Calculated properties

r²SCAN gives Nb₃ScCa₄N₈ in R3̄m, #166 a principal component of the electric field gradient at the scandium site of 0.57 ×10²¹ V/m², a η of the EFG at Sc of 0.00, a magnitude of the Sc quadrupole coupling constant of 3.04 MHz, a highest nuclear quadrupole resonance frequency of scandium of 0.652 MHz, a principal component of the electric field gradient at the niobium site of 3.20 ×10²¹ V/m² and a η of the EFG at Nb of 0.04.

r²SCAN gives LiK₃P₂O₇ in C222₁, #20 a first-neighbor distance r(P–O) of 1.52 Å, a first-neighbor distance r(Li–O) of 1.96 Å and a first-neighbor distance r(K–O) of 2.67 Å.

r²SCAN gives CoCeGe₃ in I4mm, #107 (+1% strain along the [100] axis, no transverse cell relaxation) (remark: without LO-TO splitting) a highest optical phonon frequency at Γ of 299 cm⁻¹.

r2SCAN+U+rVV10 gives FeCl2F2 in Cmmm an electron occupation of the 3d subshell per iron atom of 5.6, a VBM-referenced center of mass of the occupied Fe 3d partial DOS of -6.36 eV, an electron occupation of the 3p subshell per chlorine atom of 5.2, a VBM-referenced center of mass of the occupied Cl 3p partial DOS of -1.56 eV, an electron occupation of the 2p subshell per fluorine atom of 5.6 and a VBM-referenced center of mass of the occupied F 2p partial DOS of -4.09 eV.

HSE predicts that Ba3NbFe2S9 in P-3m1 (at 2 GPa) has a magnetic moment of 0.65 μB/atom.

r²SCAN predicts that PtSb in P21/m has an atomic volume of 20.0 Å³/atom. Experimentally, PtSb (P63/mmc) has a volume of 20.10 Å³/atom (diffraction).

r²SCAN gives AlNiFeZr in F4̄3m, #216 a G of 74.8 GPa, a modulus of elasticity of 191 GPa, a negative ratio of transverse to axial strain of 0.28, a mass density of 6.79 g cm⁻³, a B of 143 GPa and a universal anisotropy index A^U of 0.02.

r2SCAN with HSE06 band edges gives a vacancy on the Ga sublattice (VGa) in GaNi₂Ti₂Sb in I4̄2d, #122 (under the most favorable growth conditions for the defect) (remark: further charges may be stable) a defect formation energy at the valence band maximum (q = +3) of 2.50 eV, a defect formation energy at the valence band maximum (q = +2) of 2.69 eV, a defect formation energy at the valence band maximum (q = +1) of 2.99 eV, a defect formation energy at the valence band maximum (q = 0) of 3.40 eV and a defect formation energy at the valence band maximum (q = -1) of 4.12 eV.

AK13 gives Al₅PAs₃Sb in C222, #21 (C2 atomic arrangement with 40% mixed pairs) a direction-averaged hole mass mh (harmonic mean) of 0.366 m_e.

r²SCAN gives CuRhHfSc in F4̄3m, #216 a volume-specific absorption cross-section σ_abs/V of a small sphere in H₂O (400–700 nm) of 21 μm²/μm³ and a volume-specific absorption cross-section σ_abs/V of a small sphere in H₂O (700–1350 nm) of 8.3 μm²/μm³.

r2SCAN+U predicts that Ni₃Ag₄Sb₂O₁₀ in C2/m, #12 has an electron occupation of the 4d subshell per silver atom of 9.7, a VBM-referenced center of mass of the occupied Ag 4d partial DOS of -2.98 eV, an electron occupation of the 3d subshell per nickel atom of 8.2, a VBM-referenced center of mass of the occupied Ni 3d partial DOS of -3.03 eV, an electron occupation of the 5s subshell per antimony atom of 0.7 and a VBM-referenced center of mass of the occupied Sb 5s partial DOS of -9.02 eV.

HSE06+SOC predicts that conduction electrons in Al₂GeS in I4̄2d, #122 has a Seebeck coefficient at 900 K and a carrier concentration of 1e+18 cm⁻³ of -590 μV/K, a Seebeck coefficient at 900 K and a carrier concentration of 1e+19 cm⁻³ of -393 μV/K, a Seebeck coefficient at 900 K and a carrier concentration of 1e+20 cm⁻³ of -209 μV/K and a Seebeck coefficient at 900 K and a carrier concentration of 1e+21 cm⁻³ of -76 μV/K.